crystal  space group  case  method  remark  result  measured
yttrium fluoride (YF₃)  P3̄c1  Y-site Zr, at the allowed chemical potentials that minimize its formation energy  r²SCAN with HSE06 band edges  -  formation energy with the Fermi level at midgap -1.04 eV  -
SiH₃F₂NOS  P1̄  P = 0.5 GPa  DFT-LDA  -  computed lowest direct band-gap energy E_dir 5.628 eV  -
LaCo₂SbAs  P4/nmm  -  r²SCAN  -  DOS at the Fermi level (SOC included) 0.41 per eV per atom  -
Ta2V3Mo  R-3m  -  r²SCAN  -  Drude plasma energy ħΩ_p 3.29 eV; Fermi velocity v_F (rms) 4.66 ×10⁵ m/s; ρ·λ 23.4 ×10⁻¹⁶ Ω m²; ħω_p,min 3.05 eV; plasma frequency along the direction where it is highest 3.71 eV; resistivity scaling figure of merit ρλ for the best axis 19.6 ×10⁻¹⁶ Ω m²  -
NiS₆Br₂  P1̄  -  r²SCAN+rVV10 shifted to the HSE06 gap  -  principal refractive index at 589 nm (9° from a) 2.27; n(589 nm, E nearly ⊥ ac) 2.66; refractive index along the c axis at 589 nm 2.96  -
YSc₂Mg  P4/mmm  -  r²SCAN  -  average Bader charge of Sc 0.24 e; average Bader charge of Mg -0.82 e  -
barium dititanate (BaTi₂O₅)  Pnma  O-site Cl, Wyckoff site 4c, atomic coordinates 0.1, 0.25, 0.92  DD-RSH-CAM  further charges may be stable  (+/0) defect level above the top of the valence band 4.32 eV  -
CdI2-type nickel dioxide  -  +3% [0001] uniaxial strain, lateral dimensions fixed  HSE06+BSE  -  excitation energy of the lowest-lying bright excitonic state 2.784 eV  -
Mg3CrN4  Pmn21  holes  HSE06 + SOC  -  thermoelectric power (TEP) at 300 K with doping of 1e+18 per cubic centimetre 638 μV/K; thermoelectric power (TEP) at 300 K with doping of 1e+19 per cubic centimetre 442 μV/K; thermoelectric power (TEP) at 300 K with doping of 1e+20 per cubic centimetre 256 μV/K; thermoelectric power (TEP) at 300 K with doping of 1e+21 per cubic centimetre 110 μV/K  -
NbRh4Pt4  I4/mmm  -  r²SCAN  -  DOS at the Fermi level (SOC included) 0.84 per eV per atom; cohesive energy with SOC 5.69 eV per atom  -
Ba3FeSb2O6  P-3m1  -  GGA-PBEsol  -  net spin moment 0.35 μB per atom  -
Pd₂PtAg₉  P4/mmm  -  r²SCAN  -  average Bader charge of Pd -0.22 e; average Bader charge of Pt -0.47 e; average Bader charge of Ag 0.10 e  -
P6₃/mmc NiSb(101̄0)/R3̄c LaCuO₃(011̄2)  -  -  r²SCAN+rVV10  -  work of separation 2.44 J m⁻²; d_min (film–substrate) 1.99 Å; contact potential -1.62 eV  -
FeB-type lanthanum monosilicide  -  -  r²SCAN+rVV10  -  V/N 25.6 Å³ per atom  volume 25.16 Å³/atom (diffraction)
P6₃/mmc AlTi₄N₃(0001)/Pa3̄ PdSb₂(111)  -  -  r²SCAN+rVV10  -  d_min (film–substrate) 2.65 Å  -
AgC₄O₂Br₂  P2₁/c  -  r²SCAN+rVV10  -  EFG tensor eigenvalue V_zz for Ag -12.4 ×10²¹ V/m²; asymmetry parameter η of the Ag EFG tensor 0.59  -
NbCoRh  Ima2  -  r²SCAN  -  net spin moment 0.00 μB per atom  -
Ca2BiMnSe4  P4/mmm  wavelength: 633, thickness: 10  r²SCAN+rVV10  -  mean absorption cross section per unit volume of a small sphere in water at wavelengths from 700 to 1350 nm 31.8 μm² per μm³; avg. imaginary dielectric constant from band-to-band transitions (800–2500 nm) 1.7  -
Ba₃Sn₂N₂  P2₁/m  -  r²SCAN+rVV10  -  Ba 5d projected DOS at the Fermi level (states/eV per Ba atom) 0.14; Sn 5s projected DOS at the Fermi level (states/eV per Sn atom) 0.011; Sn 5p projected DOS at the Fermi level (states/eV per Sn atom) 0.28; N 2p projected DOS at the Fermi level (states/eV per N atom) 0.10  -
Ba₂Ca₄Se₅S  C2  -  GGA-PBEsol  -  highest zone-center phonon frequency of the computed cell 219.1 1/cm; hole effective mass (harmonic mean over directions) 0.418 m0  -
Pd₄AuBi  C2/m  -  r²SCAN  -  rigidity modulus 28.5 GPa; Young's modulus of elasticity 80.3 GPa; lateral contraction ratio ν 0.41; mass density 13.6 g/cm3; bulk modulus −V(∂P/∂V) 148 GPa; A_U 2.0  -
NaScSeS  R3m  -  r²SCAN  -  bulk modulus B 52 GPa  -
magnesium germanium nitride (MgGeN₂)  Cm  Ge-on-N antisite, site at 0.2 0 0.09, multiplicity 2, Wyckoff letter a  DD-RSH-CAM  further charges may be stable  (0/−) defect level above the top of the valence band 2.46 eV; (0/−) defect level below the bottom of the conduction band 0.94 eV  -
Mg8IrSn2  Immm  -  r²SCAN  -  CIELAB lightness L* 84; redness (a*) -3; b* value -1; C* 3  -
BaCaAlAu₂  I4̄m2  -  PET-OMAD-S (machine-learned potential)  without LO-TO splitting  highest Γ-point phonon frequency 237 1/cm  -
LaHTe  P6̄m2  -  r²SCAN  -  centre of gravity of the occupied Te 5s states with respect to the top of the valence band -9.71 eV; Te 5p electron count per atom (filled states) 4.5; centre of gravity of the occupied Te 5p states with respect to the top of the valence band -1.29 eV  -
KBi(IO₃)₃(OH)  P1̄  -  HSE  -  computed lowest direct bandgap 4.43 eV; computed band gap including spin-orbit coupling 4.05 eV; computed minimum direct band gap with spin-orbit coupling 4.08 eV  -
GaSe₂  P1̄  -  r²SCAN+rVV10 shifted to the HSE06 gap  -  computed offset of the absorption onset above the band gap 0.26 eV; direct absorption edge (α = 10 μm⁻¹) 3.33 eV; α_dir(589 nm) 2.1 per μm; maximum theoretical PV efficiency for a 0.5-micrometer-thick absorber (direct absorption only) 24.6 %  -
AgPS3  C2/m  -  r²SCAN  -  first moment of the normalized silver partial phonon density of states 60 1/cm; first moment of the normalized phosphorus partial phonon density of states 391 1/cm; first moment of the normalized sulfur partial phonon density of states 242 1/cm  -
Ti3O3N2  Cm  C on N's site, site 2a at 0.56 0 0.36  r²SCAN with HSE06 band edges  further charges may be stable  (3+/−) defect level above the top of the valence band 1.66 eV; (3+/−) defect level below the bottom of the conduction band 1.32 eV  -
MgPd4  P213  (201) surface  r²SCAN  -  work function 4.56 eV  -
KBrO4  Pnma  (100) surface, ending in O over K  r²SCAN  -  position of filled surface states above the valence band edge 0.17 eV; isotropic part of the surface stress tensor (positive for tension) 0.2 N/m  -